Within HSE06+D3, monoclinic HfZrSeO<sub>5</sub> (space group Pm, monoclinic) (-1% uniaxial deformation along [010]) is found to have a cell volume per atom of 13.4 Å^3/atom.

monoclinic Nd<sub>2</sub>Ta<sub>2</sub>O<sub>7</sub>Cl<sub>2</sub> (space group C2/m, monoclinic) was studied in r2SCAN, where its cell volume per atom equals 14.7 Å^3/atom.

Experimentally, Ta3N5 (Cmcm) has a volume of 12.73 Å³/atom (diffraction). Ta3N5 (space group Cmcm) was studied in HSE06, where its cell volume per atom equals 12.7 Å^3/atom.

CaRhZn (space group Imma) was studied in r2SCAN, where its cell volume per atom equals 17.9 Å^3/atom.

tetragonal SrMg<sub>14</sub>NiO<sub>16</sub> (space group P4/mmm, tetragonal) was studied in r²SCAN+U, where its cell volume per atom equals 9.9 Å^3/atom.

hexagonal MnIrP (space group P-62m, hexagonal) was studied in SevenNet-l3i5 (machine-learned potential), where its cell volume per atom equals 13.8 Å^3/atom.

In experiments on LiSrBO3 (P21/c), the volume is 11.64 Å³/atom (diffraction). monoclinic LiSrBO<sub>3</sub> (space group P2<sub>1</sub>/c, monoclinic) was studied in rVV10, where its cell volume per atom equals 11.9 Å^3/atom.

Within PET-OMat-S+D3(BJ) (machine-learned potential), monoclinic In<sub>4</sub>PbGe<sub>3</sub>Te<sub>4</sub> (space group Pm, monoclinic) is found to have a cell volume per atom of 32.7 Å^3/atom.

Within r2SCAN, monoclinic CdZrSi<sub>2</sub>O<sub>7</sub> (space group C2, monoclinic) is found to have a cell volume per atom of 12.4 Å^3/atom.

Measurements on BeBr2 (Ibam) find a volume of 26.77 Å³/atom (diffraction). Within HSE06, alpha-BeBr<sub>2</sub> is found to have a cell volume per atom of 34.4 Å^3/atom.

orthorhombic ordered Mg<sub>0.5</sub>Hg<sub>0.5</sub>Se (space group Pmn2<sub>1</sub>, orthorhombic) was studied in r²SCAN+rVV10, where its cell volume per atom equals 27.4 Å^3/atom.

triclinic Pb<sub>2</sub>OsF<sub>8</sub> (space group P-1, triclinic) was studied in r²SCAN+rVV10, where its cell volume per atom equals 14.0 Å^3/atom.